Laboratory data

[experimental] KBrO3 (R3m, hexagonal axes, Z = 3, diffraction): volume of the unit cell = 254.3 Å³